DFT results

formula	space group	system	functional	remark	result	measured
β-stannous telluride	-	vanadium atom occupying a Sn lattice site, 1 out of 16	GGA-PBEsol	-	total magnetic moment per cell 3 Bohr magnetons; maximum local spin moment 2.668 Bohr magnetons	-
rhombohedral InSe(0001) covered by orthorhombic Ge2ON2(010)	-	-	r²SCAN+rVV10 with HSE06 band edges	-	valence band step from the substrate to the film -1.60 eV; conduction band step from the substrate to the film 1.73 eV	-
wurtzite gallium mononitride	-	Li_Ga-Ca_Ga complex	HSE	the host may rearrange around Ca_Ga–Li_Ga(+1); shallow levels aren't counted	highest stable charge state q_max 1 e	-
B2 calcium monotelluride	-	-	PBE0	-	calculated Eg^dir 1.03 eV; calculated Eg (with SOC) 1.03 eV; ρ_calc 4.63 g/cm³; E_hull (compound itself excluded from the hull) 344 meV per atom	CaTe (B1, Fm-3m): density = 4.33 g/cm³; CaTe (Fm-3m): optical gap = 4.1 eV
CuSeO4·H2O	P-1, No. 2	at a temperature of 300 K	r²SCAN	-	median mean free path Λ of thermal energy carriers 17 nm; median heat-carrier speed 2.4 km/s; median phonon lifetime (heat-carrying modes) 6.3 ps	-
V10Si6N	P-31m	-	r²SCAN	-	calculated bandgap 0.00 eV	-
TlCrO2Cl2	Pmm2	no spin	r²SCAN+rVV10	doubtful	total energy with respect to the ferromagnetically initialized calculation 1521 meV per Cr atom	-
tetragonal HfO2(101)/rhombohedral Bi2Te2S(0001) interface	-	-	r²SCAN+rVV10	-	work of separation (WoS) 0.39 J m⁻²; minimum distance across the interface d_min 2.97 angstrom; interface dipole 0.29 eV	-
Mn5PtAs2	P-4m2, No. 115	-	r²SCAN+rVV10	-	stabilisation of the most favourable collinear or non-collinear magnetic structure with respect to FM 150 meV per magnetic atom	-
CeEuB8	Cmmm, No. 65	-	r²SCAN	-	5d-projected electron count per Ce site in the occupied bands 2.1; occupied Ce 5d band center relative to the Fermi level -3.87 eV; 4f-projected electron count per Ce site in the occupied bands 1.0; occupied Ce 4f band center relative to the Fermi level -0.97 eV; 5d-projected electron count per Eu site in the occupied bands 1.7; occupied Eu 5d band center relative to the Fermi level -4.21 eV	-
Be2Sn2As3P	C2, No. 5	-	r²SCANh	without LO-TO splitting	highest Γ-point phonon frequency 545 cm⁻¹	-
TiRh4In3(101) slab	I4/mmm, No. 139	terminated by In over Rh and Ti	r²SCAN	-	work function 4.21 eV	-
MgFeF5	C2/c, No. 15	-	HSE	-	calculated Eg^dir 5.04 eV	-
LiTlSnSe2	C2/m, No. 12	-	r²SCAN+rVV10	-	electric field gradient Vzz at Li 0.052 ×10²¹ V/m²; EFG asymmetry parameter η at the Li site 0.93; absolute value of the nuclear quadrupole coupling constant of lithium 0.050 MHz; highest zero-field quadrupole resonance frequency of the Li nuclei 0.028 MHz; electric field gradient Vzz at Tl -7.70 ×10²¹ V/m²; EFG asymmetry parameter η at the Tl site 0.53	-
MnPd2Ni6	C2/m, No. 12	-	r²SCAN	-	density of states N(E) averaged over approximately EF ± 0.2 eV 0.880 states/eV per atom; DOS spin polarization near EF -70.00 %; maximum local spin moment 3.742 Bohr magnetons	-
M-holmium orthotantalate	-	Ta_i center	r²SCAN with HSE06 band edges	-	no-phonon line energy for hole trapping by the defect in charge state +3 2.92 eV; lattice reorganization energy λ (h⁺ capture, initial q = +3) 0.88 eV; mean phonon energy ħω for hole capture at q = +3 56 meV; lower bound to the Huang-Rhys S factor for hole capture at a centre in charge state +3 15.7; classical hole capture barrier from the configuration coordinate diagram (initial charge +3) 1.19 eV; luminescence band maximum for radiative capture of a hole by the defect with charge +3 2.04 eV	-
MoCo2Zn	P4/mmm, No. 123	-	r²SCAN	metallic, and in good metals electrons carry most of the heat	Pugh's ratio B/G 2.05; vl 5.51 km/s; transverse wave speed cT 3.00 km/s; mean acoustic wave velocity 3.34 km/s; TD 427 K; minimal lattice thermal conductivity (k_min) 1.2 W/m-K	-
CuNb13O33	C2/m, No. 12	-	r²SCAN	has imaginary modes; without LO-TO splitting	highest Γ-point phonon frequency 1001 cm⁻¹	-
Zr3O3N2	Cm, No. 8	N_O center, 2a position (0.55, 0, 0.01), optimal growth conditions for forming this defect	r²SCAN with HSE06 band edges	further charges may be stable	defect formation energy at the valence band maximum (q = -1) 2.21 eV	-
C19H13BrO	P-1, No. 2	-	r²SCAN+rVV10	-	⟨q_Bader⟩(C) 0.02 e; ⟨q_Bader⟩(H) 0.07 e; ⟨q_Bader⟩(O) -1.19 e; ⟨q_Bader⟩(Br) -0.10 e	-
Ni2Au2In	P4/mbm	-	r²SCAN	-	CIE L* 78; a* value 3; CIELAB b* 1; C*ab 3	-
LaAgIn2	R3m, No. 160	-	GGA-PBEsol	-	E_f -0.36 eV atom⁻¹	-
NbMnFeAl	F-43m, No. 216	-	r²SCAN	-	magnetic moment at the Nb site -0.68 Bohr magnetons; magnetic moment at the Mn site 3.42 Bohr magnetons; magnetic moment at the Fe site 2.65 Bohr magnetons; magnetic moment at the Al site -0.05 Bohr magnetons	-
Ti4Mn5Al	P4/mmm, No. 123	-	r²SCAN	-	average interband ε₂ between 800 and 2500 nm 41	-